Computed values

AlGaInP3 (Imm2) | DFT-PBEsol | longitudinal speed of sound in a polycrystal 5.918 km/s | transverse speed of sound in a polycrystal 3.302 km/s | elastic Debye temperature 391.4 K
FFeH2O2 (Cc) | r²SCAN+U | largest altermagnetic splitting 0.20 eV | mean altermagnetic splitting 0.048 eV | lead of the best altermagnetic order over the best other 38.9 meV per magnetic atom
F–Si(O)(O)–CH2–Si–OH dimers under +0.5% strain | DFT-PBE | strain and crowding energy 0.40 eV per dimer | ionisation energy 4.49 eV
SrHg (Pm-3m) | DFT (r2SCAN) | magnetic moment 0.00 μB per atom
AlO3Y (P3m1) | SCAN | lowest optical phonon at the zone centre (negative if imaginary) 149.4 cm⁻¹
Cl2NbS2 (C2/m) | r²SCAN+rVV10 with independent particles and HSE06's gap, at 589 nm | birefringence at 589 nm, if that lies below the direct gap 0.331 | refractive index at 589 nm, if that lies below the direct gap 2.58
HF with O=C(O)C(F)(F)C(F)(F)F as an additive (temperature 180 °C, pressure 3000 Pa) | B3LYP-D3(BJ) (remark: the pressure is the additive's, beside 1,000 Pa of HF) | helper's saddle energy on nitride -0.48 eV | helper's saddle energy on oxide 0.25 eV
Ca2CoFeO5 (Ima2) | r²SCAN+U | largest atomic moment 3.86 μB | magnetisation 0.00 T | lead of parallel spins over the best other order -202 meV per magnetic atom
rocksalt CaTe | PBE+D3(BJ) | volume 31.2 Å³ per atom; vs experimental value: volume 31.93 Å³/atom (diffraction)
HLiS (Fdd2) | hybrid DFT (HSE06) | computed band gap 4.97 eV
Hg2SbBr (Pmma) | r²SCAN+D4, averaged at 300 K | mean hole mass 0.46 mₑ
Cu5PS8W (P-4m2) | DFT (r2SCAN) | magnetic moment 0.00 μB per atom
CuRa (R-3m) | r²SCAN+rVV10 | barrier to sliding 0.81 meV/Å² | barrier to sliding, at the harder gap if there are two 0.81 meV/Å²
Ti2GaC MAX phase (P63/mmc) | DFT-PBEsol | volume 13.4 Å³ per atom
Ba4O12SnTi3 (Cm) | r²SCAN+rVV10 | density 6.40 g/cm³ | energy above competing phases 4 meV/atom | cohesive energy 6.32 eV/atom
LaTc2Ga2B (P4/mmm) | PBEsol with the coupling to phonons | Sommerfeld coefficient γ 11.27 mJ/(mol K²)
Li2CrCl4 (Cmce) | r²SCAN+U | density 2.52 g/cm³
Ti2RuAl (P4/mmm) | DFT (r2SCAN) | lowest optical phonon at the zone centre (negative if imaginary) 171.5 cm⁻¹ | resistivity from phonons at 300 K (in the basal plane) 43.04 μΩ cm | resistivity from phonons at 300 K (along c) 76.76 μΩ cm | electron-phonon coupling constant λ 0.513 | electrons' mean free path at 300 K 2.806 nm
LuNi2Si2 (I4/mmm) | DFT-PBE | density 7.93 g/cm³ | energy above competing phases -66 meV/atom | cohesive energy 5.38 eV/atom | states at Fermi level 0.63 per eV per atom
CuInSe4Sn (I-4) | r²SCAN+rVV10 | magnetic moment 0.00 μB per atom
Na5SnTe (P63/mmc) | DFT (r2SCAN) | spin polarisation of the current, negative for the minority spin 0.0 % | lowest plasma frequency of any direction 0.18 eV | highest plasma frequency of any direction 2.94 eV | resistivity times mean free path 40.6 10⁻¹⁶ Ω m² | resistivity times mean free path, along the best axis 27.1 10⁻¹⁶ Ω m² | root-mean-square Fermi velocity 4.31 10⁵ m/s
CaIrH3 (Pm-3m) | DFT (r2SCAN) | density 8.00 g/cm³ | energy above competing phases 85 meV/atom | cohesive energy 3.80 eV/atom | states at Fermi level 0.15 per eV per atom
Cl2O4Sr (Ccce) | r²SCAN+rVV10 | volume 15.4 Å³ per atom; vs experimental value: volume 16.28 Å³/atom (293 K, diffraction)
BrCsF2 (P4/mmm) | DFT (r2SCAN) | magnetic moment 0.00 μB per atom
chalcopyrite AlAs2In (I-42d) | hybrid DFT (HSE06) | computed band gap 1.58 eV
Mn2Co3Sb (P-3m1) | DFT (r2SCAN) | density 8.89 g/cm³ | cohesive energy 4.03 eV/atom | states at Fermi level 0.29 per eV per atom
AlGaLuN3 (Imm2) | DFT-PBE | hole mass (harmonic mean over directions) 0.413 m_e
FeS6V2 (C2/m) | DFT (r2SCAN) | magnetic moment 0.00 μB per atom
BC2CsO6 (Cc) | DFT-PBE | formation energy -1.74 eV per atom
CrGaO3 (R3c) | r²SCAN+U | computed band gap 2.94 eV
AsI3Zn3 (Cmc2_1) | DFT (r2SCAN) | density 4.96 g/cm³ | energy above competing phases 6 meV/atom | cohesive energy 2.12 eV/atom
Li4EuSb2 (R-3m) | r²SCAN+rVV10 (remark: the magnetic order is undecided) | largest atomic moment 6.92 μB | magnetisation 0.52 T | size of the spin polarisation at Fermi level 100 % | lead of parallel spins over the best other order 2 meV per magnetic atom